According to DFT-r2SCAN, Ga₂Si₂O₇ (#12) has a formation energy of -2.54 eV per atom. At the DFT-r2SCAN level, a (0 0 1)-oriented surface of ScPd₂In₄ (#123) (terminated by half a plane of Pd, with 2 In beneath) shows a tensile surface stress averaged over directions of -1.4 N/m. According to DFT-r2SCAN, In2S3 (C2/m) has a volume of 23.2 Å³ per atom. In the lab, In2S3 (R-3c) shows a volume of 21.83 Å³/atom (diffraction). At the DFT-r2SCAN level, SiO2 (C222) shows a largest shear thickness coupling k2 of 0.0 %, a largest clamped film e31f of 0.02 C/m² and a largest harvesting figure of 0.02 GPa. At the PBEsol+DMFT level, K₂MoBr₅I (#107) shows a calculated band gap of 0.00 eV. At the PET-MAD-S 1.6 (machine-learned potential) level, a (1 1 0)-oriented surface of Sr₃Ca₄Zn (#123) (13.7 Å film) shows a surface energy of 0.45 J/m². According to HSE06 + spin-orbit coupling, the junction between InAlN (6.25% In) and In₀.₀₆₂₅Al₀.₂₅Ga₀.₆₈₇₅N, coherently strained to (0001)-oriented GaN (remark: this method failed a lab check: barrier for holes) has a hole barrier from the first layer into the second of -0.369 eV. At the DFT-r2SCAN level, Au₂ZrSn (#123) shows an electrons per atom (filled shells, Au 5d) of 9.6, a band centre from the Fermi level (filled shells, Au 5d) of -4.79 eV, an electrons per atom (filled shells, Zr 4d) of 3.2, a band centre from the Fermi level (filled shells, Zr 4d) of -2.36 eV, an electrons per atom (filled shells, Sn 5s) of 1.5 and a band centre from the Fermi level (filled shells, Sn 5s) of -7.69 eV. According to DFT-r2SCAN, PdSnSb (P21/c) has an absorption of a small sphere in water (400 to 700 nm) of 10 μm²/μm³ and an absorption of a small sphere in water (700 to 1350 nm) of 3.4 μm²/μm³. At the r²SCAN+rVV10 level, RbICl₂ (#166) shows a mean electron effective mass of 1.20 electron masses. At the r²SCAN shifted to the HSE06 gap level, Pb₄Zr₂Sb₂O₁₃ (#44) shows a calculated onset above band gap of 1.06 eV, an onset of direct absorption at 10 per μm of 4.07 eV, a direct absorption at 589 nm of 0.00 per μm and an efficiency of an ideal solar cell 0.5 μm thick by direct absorption of 0.7 %. According to r²SCAN+rVV10, InSe (#194) has a layer thickness between outermost nuclei of 5.34 Å, a layer strain when freed of -0.2 %, a layer spacing in the crystal of 8.46 Å and a shortest contact between layers of 3.90 Å. At the AM05 level, NbTaMo4 (Cmmm) shows a density of states within about 0.2 eV of the Fermi level of 0.435 states/eV per atom. According to r²SCAN+rVV10, ZrS₂I₂ (#12) has a nearest neighbours (S–S) of 2.06 Å, a nearest neighbours (Zr–S) of 2.59 Å and a nearest neighbours (Zr–I) of 2.94 Å. According to DFT-r2SCAN, ZnPdNiIn (#216) has a formation energy of -0.32 eV per atom. At the r²SCAN+U level, MnFe₇(PO₄)₈ (#6) shows a site moments (Mn) of -3.29 μB.